DFT results

Task: estimate the r2SCAN+rVV10 result for orthorhombic RbSrCl3 (Pnma).
Answer: density 2.84 g/cm³, energy above competing phases 33 meV/atom and cohesive energy 4.00 eV/atom

Task: estimate the DFT-r2SCAN result for tetragonal Rh2Ag5AlSi2 (P4/mmm).
Answer: energy of formation -0.24 eV per atom

Q: What does DFT-PBEsol give for tetragonal InAl2P2Sb (I-4m2)?
A: The elastic constant C13 is 51.41 GPa, the elastic constant C33 is 98.44 GPa, the elastic constant C44 is 44.64 GPa, the Poisson's ratio (Hill average) is 0.279, the Vickers hardness (empirical estimate) is 5.256 GPa and the longitudinal speed of sound in a polycrystal is 5.376 km/s.

Task: estimate the DFT-HSE06 result for monoclinic Ac2ThSnSe3 (Cc).
Answer: computed least direct gap 0.61 eV

Q: What does DFT-HSE06 give for KLaS2 (R-3m)?
A: The computed band gap is 3.51 eV.
Experimentally, KLaS2 (R-3m) has a band gap of 3.82 eV (doped, band edge in photoluminescence excitation).

Task: estimate the DFT-r2SCAN result for YNiB2 (Cmcm).
Answer: shear modulus 122 GPa and Young's modulus 297 GPa

Task: estimate the DFT-r2SCAN result for orthorhombic CsAgI2 (Cmc2_1).
Answer: volume 42.2 Å³ per atom

Task: estimate the DFT-r2SCAN result for BaMgSi (P-62m).
Answer: density 3.66 g/cm³, energy above competing phases 151 meV/atom, cohesive energy 3.13 eV/atom and states at Fermi level 0.07 per eV per atom
When BaMgSi (anti-PbFCl type, P4/nmm) is measured, the density is 3.81 g/cm³ (directly measured density).

Task: estimate the DFT-PBEsol result for rock-salt ZnO (Fm-3m).
Answer: mean electron mass 0.18 electron masses
When ZnO (wurtzite, P63mc) is measured, the electron mass is 0.24 m_e.

Q: What does r2SCAN+U give for CrF3 (Fd-3m)?
A: The net moment is 0.00 μB per atom.

Task: estimate the anisotropic Eliashberg theory in r2SCAN result for Mg2AlB6 (P6/mmm).
Answer: superconducting temperature by anisotropic Eliashberg theory in r2SCAN 5.9 K

Task: estimate the DFT-PBEsol result for luzonite-type In0.25Ga0.75P (P-43m).
Answer: shear modulus (Hill average) 46.02 GPa, Young's modulus (Hill average) 115.7 GPa, highest zone-centre vibration of the computed cell 356.9 cm⁻¹, energy of mixing from InP and GaP in the F-43m structure 21.06 meV/atom, Poisson's ratio (Hill average) 0.257 and Vickers hardness (empirical estimate) 6.948 GPa

Task: estimate the PET-OMAD-S+D3(BJ) (machine-learned potential) result for tetragonal ordered Ga0.5Al0.5Sb (P-4m2) (under an applied pressure of 2 GPa).
Answer: volume 26.9 Å³ per atom

Q: What does r2SCAN+rVV10 give for Na2HgSnSe4 (I-42m)?
A: The energy of formation is -0.70 eV per atom.

Task: estimate the r2SCAN+rVV10 result for hexagonal K2Al2As2O7 (P6_3mc).
Answer: net moment 0.00 μB per atom

Task: estimate the DFT-r2SCAN result for cubic CaMgHg2 (Fm-3m).
Answer: share of sunlight that a flat surface absorbs 17 %, plasmonic quality −ε1/ε2 at 555 nm 2.89, reflectance at 555 nm 84 %, transmittance of daylight through a film 10 nm thick 46 %, contrast of the reflectance between polarisations at 555 nm 0 points and ratio of the second-greatest to the greatest of the three principal plasma energies 1

Task: estimate the DFT-PBEsol result for rock-salt NaBr (Fm-3m) (uniaxial [001] strain of -2%) (remark: without LO-TO splitting).
Answer: top optical phonon 162 cm⁻¹
In the lab, NaBr (Fm-3m) shows a highest zone-centre phonon of 135 cm⁻¹ (film, far-infrared transmission).

Q: What does HSE06+D3 give for PbO (R3m)?
A: The computed band gap is 0.88 eV.
Experimentally, PbO (litharge (α, tetragonal), P4/nmm) has a band gap of 1.9 eV.

Task: estimate the HSE06 multiphonon and radiative capture coefficients in Shockley-Read-Hall statistics result for Ca in 6 nm of Ga19In17N36.
Answer: log10 of the SRH lifetime -6.00 s

Q: What does r2SCAN+rVV10 give for Ca3PF3 (Pm-3m)?
A: The density is 2.39 g/cm³, the energy above competing phases is 369 meV/atom and the cohesive energy is 4.71 eV/atom.

Q: What does DFT-PBEsol give for rhombohedral NaYS2 (R-3m) (remark: without LO-TO splitting)?
A: The top optical phonon is 272 cm⁻¹.
As measured, it has a highest zone-centre phonon of 279 cm⁻¹ (powder, Raman).

Task: estimate the DFT (LDA) result for hexagonal BN (P-6m2) (biaxial ε∥ = -3%, (0001) plane).
Answer: energy relative to the unstrained cell 61.66 meV/atom and mean in-plane stress, positive in tension -40.40 GPa

Q: What does DFT-HSE06 give for trigonal MgAlAsSe (P3m1)?
A: The volume is 22.2 Å³ per atom.

Task: estimate the DFT-PBEsol result for cubic La3TlN (Pm-3m).
Answer: energy of formation -0.89 eV per atom